First-principles data

LiPd2Sn (space group Fm-3m) was studied in PET-OMAD-S (machine-learned potential), where its lowest zone-center optical phonon frequency (negative if imaginary) equals 117.9 cm^-1, its average linear CTE at 300 K equals 15.64 ×10⁻⁶ K⁻¹, its thermodynamic Grüneisen parameter γth at 300 K equals 2.166, its isobaric heat capacity Cp at T = 300 K equals 95.16 J/(mol K) and its S at 298.15 K equals 140.96 J/(mol K). Within PET-OMAD-S (machine-learned potential), ordered Mg0.5Zn0.5Te (space group R3m) is found to have a lowest zone-center optical phonon frequency (negative if imaginary) of 38.39 cm^-1, an average linear CTE at 300 K of 7.156 ×10⁻⁶ K⁻¹, a thermodynamic Grüneisen parameter γth at 300 K of 0.676, an isobaric heat capacity Cp at T = 300 K of 47.70 J/(mol K) and a S at 298.15 K of 79.90 J/(mol K). Experimentally, TiAl (δ) has a standard entropy of 52.3 J/(mol K) (298 K). Experimentally, TiAl (L1_0, P4/mmm) has a linear thermal expansion coefficient of 11 10⁻⁶/K. gamma-titanium aluminide (TiAl) was studied in GGA-PBEsol, where its lowest zone-center optical phonon frequency (negative if imaginary) equals 270.4 cm^-1, its average linear CTE at 300 K equals 9.223 ×10⁻⁶ K⁻¹, its thermodynamic Grüneisen parameter γth at 300 K equals 1.387, its isobaric heat capacity Cp at T = 300 K equals 46.14 J/(mol K) and its S at 298.15 K equals 48.32 J/(mol K). InAl2P2N (space group P3m1) was studied in GGA-PBEsol, where its lowest zone-center optical phonon frequency (negative if imaginary) equals 71.02 cm^-1, its average linear CTE at 300 K equals 3.704 ×10⁻⁶ K⁻¹, its CTE perpendicular to c at 300 K equals 4.379 ×10⁻⁶ K⁻¹, its αc at 300 K equals 2.353 ×10⁻⁶ K⁻¹, its thermodynamic Grüneisen parameter γth at 300 K equals 0.589 and its isobaric heat capacity Cp at T = 300 K equals 121.68 J/(mol K). Within PET-OMAD-S (machine-learned potential), Cd2BeSe3 (space group I-4m2) is found to have a lowest zone-center optical phonon frequency (negative if imaginary) of 39.28 cm^-1, an average linear CTE at 300 K of 5.776 ×10⁻⁶ K⁻¹, a thermodynamic Grüneisen parameter γth at 300 K of 0.623, an isobaric heat capacity Cp at T = 300 K of 138.72 J/(mol K) and a S at 298.15 K of 217.68 J/(mol K). Hf2TiC3 (space group Immm) was studied in GGA-PBEsol, where its lowest zone-center optical phonon frequency (negative if imaginary) equals 161.3 cm^-1, its average linear CTE at 300 K equals 5.659 ×10⁻⁶ K⁻¹, its thermodynamic Grüneisen parameter γth at 300 K equals 1.617, its isobaric heat capacity Cp at T = 300 K equals 112.02 J/(mol K) and its S at 298.15 K equals 106.86 J/(mol K). thallium indium disulfide-II (TlInS2) was studied in PET-OMAD-S (machine-learned potential), where its lowest zone-center optical phonon frequency (negative if imaginary) equals 46.74 cm^-1, its average linear CTE at 300 K equals 19.34 ×10⁻⁶ K⁻¹, its CTE perpendicular to c at 300 K equals 10.48 ×10⁻⁶ K⁻¹, its αc at 300 K equals 37.06 ×10⁻⁶ K⁻¹, its thermodynamic Grüneisen parameter γth at 300 K equals 1.813 and its isobaric heat capacity Cp at T = 300 K equals 98.00 J/(mol K). In experiments on CoSe2 (Pa-3), the heat capacity is 75.6 J/(mol K) (298 K, slightly extrapolated from data up to 282 K, read from graph) and the standard entropy is 97.2 J/(mol K) (298 K, slightly extrapolated from data up to 282 K, read from graph). pyrite-type cobalt diselenide (CoSe2) was studied in GGA-PBEsol, where its lowest zone-center optical phonon frequency (negative if imaginary) equals 101.6 cm^-1, its average linear CTE at 300 K equals 10.14 ×10⁻⁶ K⁻¹, its thermodynamic Grüneisen parameter γth at 300 K equals 1.574, its isobaric heat capacity Cp at T = 300 K equals 72.33 J/(mol K) and its S at 298.15 K equals 90.51 J/(mol K). Within GGA-PBEsol, Heusler YCu2In (space group Fm-3m) is found to have a lowest zone-center optical phonon frequency (negative if imaginary) of 107.7 cm^-1, an average linear CTE at 300 K of 15.74 ×10⁻⁶ K⁻¹, a thermodynamic Grüneisen parameter γth at 300 K of 1.986, an isobaric heat capacity Cp at T = 300 K of 100.20 J/(mol K) and a S at 298.15 K of 160.36 J/(mol K). As measured, Zr (P63/mmc) at ambient pressure has a linear thermal expansion coefficient of 5.9 10⁻⁶/K (273 to 373 K), a Grüneisen parameter of 0.83 and a standard entropy of 38.87 J/(mol K) (298 K). As measured, Zr (hexagonal, P63/mmc) at ambient pressure has a heat capacity of 25.2 J/(mol K) (298 K). α-zirconium (Zr) (space group P6_3/mmc) (pressurized to 1.5 GPa) was studied in GGA-PBEsol, where its lowest zone-center optical phonon frequency (negative if imaginary) equals 66.00 cm^-1, its average linear CTE at 300 K equals 4.788 ×10⁻⁶ K⁻¹, its thermodynamic Grüneisen parameter γth at 300 K equals 0.794, its isobaric heat capacity Cp at T = 300 K equals 24.95 J/(mol K) and its S at 298.15 K equals 40.62 J/(mol K). LiPd (space group P-6m2) was studied in PET-OMAD-S (machine-learned potential), where its lowest zone-center optical phonon frequency (negative if imaginary) equals 188.9 cm^-1, its average linear CTE at 300 K equals 13.62 ×10⁻⁶ K⁻¹, its CTE perpendicular to c at 300 K equals 15.68 ×10⁻⁶ K⁻¹, its αc at 300 K equals 9.498 ×10⁻⁶ K⁻¹, its thermodynamic Grüneisen parameter γth at 300 K equals 1.349 and its isobaric heat capacity Cp at T = 300 K equals 44.60 J/(mol K). Within PET-OMAD-S (machine-learned potential), CoAl3 (space group P4/mmm) is found to have a lowest zone-center optical phonon frequency (negative if imaginary) of 106.8 cm^-1, an average linear CTE at 300 K of 16.98 ×10⁻⁶ K⁻¹, a thermodynamic Grüneisen parameter γth at 300 K of 2.018, an isobaric heat capacity Cp at T = 300 K of 91.32 J/(mol K) and a S at 298.15 K of 97.56 J/(mol K). Within PET-OMAD-S (machine-learned potential), KRh2P2 (space group I4/mmm) is found to have a lowest zone-center optical phonon frequency (negative if imaginary) of 109.9 cm^-1, an average linear CTE at 300 K of 16.85 ×10⁻⁶ K⁻¹, a thermodynamic Grüneisen parameter γth at 300 K of 1.180, an isobaric heat capacity Cp at T = 300 K of 114.60 J/(mol K) and a S at 298.15 K of 143.60 J/(mol K). Heusler ZrNi2Ga (space group Fm-3m) was studied in GGA-PBEsol, where its lowest zone-center optical phonon frequency (negative if imaginary) equals 102.2 cm^-1, its average linear CTE at 300 K equals 12.93 ×10⁻⁶ K⁻¹, its thermodynamic Grüneisen parameter γth at 300 K equals 2.253, its isobaric heat capacity Cp at T = 300 K equals 99.64 J/(mol K) and its S at 298.15 K equals 145.40 J/(mol K). Within GGA-PBEsol, AgNi2Sn (space group Fm-3m) is found to have a lowest zone-center optical phonon frequency (negative if imaginary) of 150.5 cm^-1, an average linear CTE at 300 K of 14.70 ×10⁻⁶ K⁻¹, a thermodynamic Grüneisen parameter γth at 300 K of 2.447, an isobaric heat capacity Cp at T = 300 K of 100.16 J/(mol K) and a S at 298.15 K of 150.60 J/(mol K). Li2AuGa (space group F-43m) was studied in GGA-PBEsol, where its lowest zone-center optical phonon frequency (negative if imaginary) equals 134.1 cm^-1, its average linear CTE at 300 K equals 21.18 ×10⁻⁶ K⁻¹, its thermodynamic Grüneisen parameter γth at 300 K equals 1.734, its isobaric heat capacity Cp at T = 300 K equals 92.60 J/(mol K) and its S at 298.15 K equals 124.28 J/(mol K). Experiment gives AlSb (F-43m) a linear thermal expansion coefficient of 4.2 10⁻⁶/K (300 K), a Grüneisen parameter of 0.6 (high-temperature value, thermal expansion) and a heat capacity of 47 J/(mol K) (298 K). Experiment gives AlSb (sphalerite, F-43m) a linear thermal expansion coefficient of 4.2 10⁻⁶/K (300 K) and a linear thermal expansion coefficient of 4.9 10⁻⁶/K. Within PET-OMAD-S (machine-learned potential), wurtzite aluminum antimonide (AlSb) is found to have a lowest zone-center optical phonon frequency (negative if imaginary) of 47.70 cm^-1, an average linear CTE at 300 K of 0.906 ×10⁻⁶ K⁻¹, a CTE perpendicular to c at 300 K of 1.423 ×10⁻⁶ K⁻¹, an αc at 300 K of -0.126 ×10⁻⁶ K⁻¹, a thermodynamic Grüneisen parameter γth at 300 K of 0.110 and an isobaric heat capacity Cp at T = 300 K of 45.62 J/(mol K). Within PET-OMAD-S (machine-learned potential), ordered NiGe0.25Si0.75 (space group R3) is found to have a lowest zone-center optical phonon frequency (negative if imaginary) of 108.6 cm^-1, an average linear CTE at 300 K of 14.83 ×10⁻⁶ K⁻¹, a thermodynamic Grüneisen parameter γth at 300 K of 2.289, an isobaric heat capacity Cp at T = 300 K of 46.92 J/(mol K) and a S at 298.15 K of 57.88 J/(mol K). Within GGA-PBEsol, L12 ZrIr3 (space group Pm-3m) is found to have a lowest zone-center optical phonon frequency (negative if imaginary) of 142.5 cm^-1, an average linear CTE at 300 K of 6.565 ×10⁻⁶ K⁻¹, a thermodynamic Grüneisen parameter γth at 300 K of 2.216, an isobaric heat capacity Cp at T = 300 K of 98.32 J/(mol K) and a S at 298.15 K of 137.88 J/(mol K). Within GGA-PBEsol, lutetium oxyfluoride (LuOF) (space group R-3m) is found to have a lowest zone-center optical phonon frequency (negative if imaginary) of 98.09 cm^-1, an average linear CTE at 300 K of 11.60 ×10⁻⁶ K⁻¹, a thermodynamic Grüneisen parameter γth at 300 K of 1.923, an isobaric heat capacity Cp at T = 300 K of 63.51 J/(mol K) and a S at 298.15 K of 69.75 J/(mol K). BaAuAs (space group P6_3/mmc) was studied in PET-OMAD-S (machine-learned potential), where its lowest zone-center optical phonon frequency (negative if imaginary) equals 50.31 cm^-1, its average linear CTE at 300 K equals 15.54 ×10⁻⁶ K⁻¹, its CTE perpendicular to c at 300 K equals 10.37 ×10⁻⁶ K⁻¹, its αc at 300 K equals 25.88 ×10⁻⁶ K⁻¹, its thermodynamic Grüneisen parameter γth at 300 K equals 1.665 and its isobaric heat capacity Cp at T = 300 K equals 74.97 J/(mol K). In2GaAlN4 (space group P-42m) was studied in PET-OMAD-S (machine-learned potential), where its lowest zone-center optical phonon frequency (negative if imaginary) equals 129.3 cm^-1, its average linear CTE at 300 K equals 3.334 ×10⁻⁶ K⁻¹, its thermodynamic Grüneisen parameter γth at 300 K equals 0.681, its isobaric heat capacity Cp at T = 300 K equals 146.56 J/(mol K) and its S at 298.15 K equals 148.00 J/(mol K). Si2As2O (space group Cmc2_1) was studied in PET-OMAD-S (machine-learned potential), where its lowest zone-center optical phonon frequency (negative if imaginary) equals 72.74 cm^-1, its average linear CTE at 300 K equals 2.863 ×10⁻⁶ K⁻¹, its thermodynamic Grüneisen parameter γth at 300 K equals 0.130, its isobaric heat capacity Cp at T = 300 K equals 101.85 J/(mol K) and its S at 298.15 K equals 122.75 J/(mol K). Within GGA-PBEsol, CaGaSiH (space group P3m1) is found to have a lowest zone-center optical phonon frequency (negative if imaginary) of 160.4 cm^-1, an average linear CTE at 300 K of 14.40 ×10⁻⁶ K⁻¹, a CTE perpendicular to c at 300 K of 9.136 ×10⁻⁶ K⁻¹, an αc at 300 K of 24.92 ×10⁻⁶ K⁻¹, a thermodynamic Grüneisen parameter γth at 300 K of 1.222 and an isobaric heat capacity Cp at T = 300 K of 76.08 J/(mol K). Within PET-OMAD-S (machine-learned potential), pyrite platinum diphosphide (PtP2) is found to have a lowest zone-center optical phonon frequency (negative if imaginary) of 115.0 cm^-1, an average linear CTE at 300 K of 5.433 ×10⁻⁶ K⁻¹, a thermodynamic Grüneisen parameter γth at 300 K of 1.246, an isobaric heat capacity Cp at T = 300 K of 63.27 J/(mol K) and a S at 298.15 K of 66.93 J/(mol K). RhAl3 (space group P-6m2) was studied in GGA-PBEsol, where its lowest zone-center optical phonon frequency (negative if imaginary) equals 104.2 cm^-1, its average linear CTE at 300 K equals 13.88 ×10⁻⁶ K⁻¹, its CTE perpendicular to c at 300 K equals 16.72 ×10⁻⁶ K⁻¹, its αc at 300 K equals 8.182 ×10⁻⁶ K⁻¹, its thermodynamic Grüneisen parameter γth at 300 K equals 1.834 and its isobaric heat capacity Cp at T = 300 K equals 93.64 J/(mol K). In the lab, ZrB2 (P6/mmm) shows a linear thermal expansion coefficient of 5.9 10⁻⁶/K (300 to 1300 K), a linear thermal expansion coefficient of 6.66 10⁻⁶/K (in the basal plane, 300 to 1073 K, push-rod dilatometry), a linear thermal expansion coefficient of 5.9 10⁻⁶/K (along c, 300 K, high-temperature X-ray powder diffraction) and a heat capacity of 11.53 cal/(mol K) (single crystal, 298.15 K). AlB2-type zirconium diboride (ZrB2) (space group P6/mmm) was studied in LDA, where its lowest zone-center optical phonon frequency (negative if imaginary) equals 467.5 cm^-1, its average linear CTE at 300 K equals 4.506 ×10⁻⁶ K⁻¹, its CTE perpendicular to c at 300 K equals 3.896 ×10⁻⁶ K⁻¹, its αc at 300 K equals 5.726 ×10⁻⁶ K⁻¹, its thermodynamic Grüneisen parameter γth at 300 K equals 1.327 and its isobaric heat capacity Cp at T = 300 K equals 47.70 J/(mol K). ordered Ga0.5Al0.5P (space group P3m1) was studied in PET-OMAD-S (machine-learned potential), where its lowest zone-center optical phonon frequency (negative if imaginary) equals 82.07 cm^-1, its average linear CTE at 300 K equals 4.168 ×10⁻⁶ K⁻¹, its CTE perpendicular to c at 300 K equals 5.322 ×10⁻⁶ K⁻¹, its αc at 300 K equals 1.860 ×10⁻⁶ K⁻¹, its thermodynamic Grüneisen parameter γth at 300 K equals 0.571 and its isobaric heat capacity Cp at T = 300 K equals 42.80 J/(mol K). Within GGA-PBEsol, LiPtGa2 (space group Fm-3m) is found to have a lowest zone-center optical phonon frequency (negative if imaginary) of 136.2 cm^-1, an average linear CTE at 300 K of 15.31 ×10⁻⁶ K⁻¹, a thermodynamic Grüneisen parameter γth at 300 K of 2.004, an isobaric heat capacity Cp at T = 300 K of 95.08 J/(mol K) and a S at 298.15 K of 136.12 J/(mol K). CuPt-type In0.5Al0.5P was studied in GGA-PBEsol, where its lowest zone-center optical phonon frequency (negative if imaginary) equals 75.37 cm^-1, its average linear CTE at 300 K equals 3.989 ×10⁻⁶ K⁻¹, its thermodynamic Grüneisen parameter γth at 300 K equals 0.573, its isobaric heat capacity Cp at T = 300 K equals 43.50 J/(mol K) and its S at 298.15 K equals 52.92 J/(mol K). In experiments on ZnGa2Te4 (phase not stated), the heat capacity is 174.8 J/(mol K) (300 K, smoothed values). defect chalcopyrite ZnGa2Te4 (space group I-4) was studied in GGA-PBEsol, where its lowest zone-center optical phonon frequency (negative if imaginary) equals 57.51 cm^-1, its average linear CTE at 300 K equals 8.772 ×10⁻⁶ K⁻¹, its thermodynamic Grüneisen parameter γth at 300 K equals 0.677, its isobaric heat capacity Cp at T = 300 K equals 169.19 J/(mol K) and its S at 298.15 K equals 295.05 J/(mol K). In the lab, SiO2 (P42/mnm) shows a linear thermal expansion coefficient of 8 10⁻⁶/K (stishovite, along a, 291 to 773 K), a linear thermal expansion coefficient of 4.1 10⁻⁶/K (stishovite, along c, 298 to 673 K), a Grüneisen parameter of 1.68 (polycrystal, 298 K, thermal Gruneisen parameter from measured heat capacity) and a heat capacity of 42.2 J/(mol K) (stishovite, 298 K, assessed from experimental data). rutile-type silica (SiO2) was studied in PET-OMAD-S (machine-learned potential), where its lowest zone-center optical phonon frequency (negative if imaginary) equals 189.9 cm^-1, its average linear CTE at 300 K equals 4.450 ×10⁻⁶ K⁻¹, its CTE perpendicular to c at 300 K equals 6.115 ×10⁻⁶ K⁻¹, its αc at 300 K equals 1.118 ×10⁻⁶ K⁻¹, its thermodynamic Grüneisen parameter γth at 300 K equals 1.226 and its isobaric heat capacity Cp at T = 300 K equals 42.84 J/(mol K).